Computed values

Compound; Space group; System; Functional; ΔH_f [eV/atom]; experiment
LiMnFeO3; C222; -; PBE+U; -1.95; -
orthorhombic barium cadmium hafnium oxide Ba₃CdHf₄O₁₂; Amm2, #38; -; DFT-HSE06; -3.19; -
tetragonal InSbO₄; P4̄2₁m, #113; -; r²SCANh; -1.71; -
rhombohedral BiSb₃Te₆; R3m, #160; -; PBE+D3(BJ); -0.15; -
rhombohedral Sr₂GaN₂I; R3̄m, #166; -; r²SCAN+rVV10; -1.04; -
tetragonal barium zinc silicide BaZnSi; P4/nmm, #129; -; DFT-r2SCAN; -0.41; -
YCoSi2; Cmcm; -; DFT-r2SCAN; -0.75; -
monoclinic cesium copper mercury oxide Cs₄CuHgO₄; C2/c, #15; -; r²SCAN+rVV10; -1.12; -
rhombohedral strontium magnesium mercury telluride Sr₃Mg₅Hg₆Te₂; R3̄m, #166; -; r²SCAN+rVV10; -0.73; -
trigonal strontium cadmium phosphide SrCd₂P₂; P3̄m1, #164; -; r²SCANh; -0.77; -
Lu3BO6; P21/c; -; DFT-r2SCAN; -3.48; -
xenotime TbPO₄; -; -; DFT-r2SCAN; -3.31; formation enthalpy = -1969 kJ/mol (powder, 298.15 K, oxide-melt solution calorimetry)
NaIO4; P21212; -; DFT-r2SCAN; -0.57; NaIO4 (I41/a): formation enthalpy = -429.3 kJ/mol, or -0.7416 eV/atom (298.15 K)
monoclinic cobalt iron sulfide CoFeS₄; P2₁/c, #14; -; r²SCAN+rVV10; -0.51; -
zircon-type ScPO₄; I4₁/amd, #141; -; AM05; -3.04; -
monoclinic FeSeS; P2/m, #10; SL with (m, n) = (1, 1); PET-OMat-S (machine-learned potential); -0.40; -
trigonal osmium platinum boride OsPt₃B; P3̄m1, #164; -; DFT-r2SCAN; -0.09; -
CsCoTaTe4; I-4; -; DFT-r2SCAN; -0.55; -
orthorhombic KSi₂N₃; Cmc2₁, #36; -; DFT-HSE06; -0.98; -
Hf2ZrGeO8; I-42m; -; DFT-r2SCAN; -3.29; -
demicheleite-(I) (BiSI); -; -; r²SCAN+rVV10; -0.50; formation enthalpy = -116.3 kJ/mol, or -0.4018 eV/atom (powder, 298 K, decomposition pressure measurements)
cubic cesium potassium yttrium fluoride Cs₂KYF₆; Fm3̄m, #225; -; DFT-HSE06; -3.46; -
trigonal W₄Al₂CN; P3̄m1, #164; -; DFT-r2SCAN; 0.00; -
ThZr3Se6; C2/m; -; r²SCAN+rVV10; -1.68; -
ThRu2; Fd-3m; no spin; r²SCAN+rVV10; -0.30; ThRu2 (Fd-3m): formation enthalpy = -86.69 kJ/mol (high-temperature direct synthesis calorimetry)
tetragonal rhenium aluminum silicide ReAlSi; P4/nmm, #129; -; DFT-r2SCAN; -0.52; -
KLa2CuTe6; C2/c; -; r²SCAN+rVV10; -1.19; -
trigonal intermetallic AuAg₂Sn; P3̄m1, #164; -; DFT-PBEsol; 0.04; -
tetragonal neodymium indium germanide Nd₂InGe₂; P4/mbm, #127; -; DFT-r2SCAN; -0.85; -
rhombohedral RbIO₃; R3m, #160; -; DFT-r2SCAN; -1.01; -
tetragonal ordered Mg₀.₅Hg₀.₅S; P4̄m2, #115; -; DFT-PBEsol; -0.79; -
rhombohedral manganese scandium oxide MnScO₃; R3, #146; -; r²SCAN+U; -2.93; -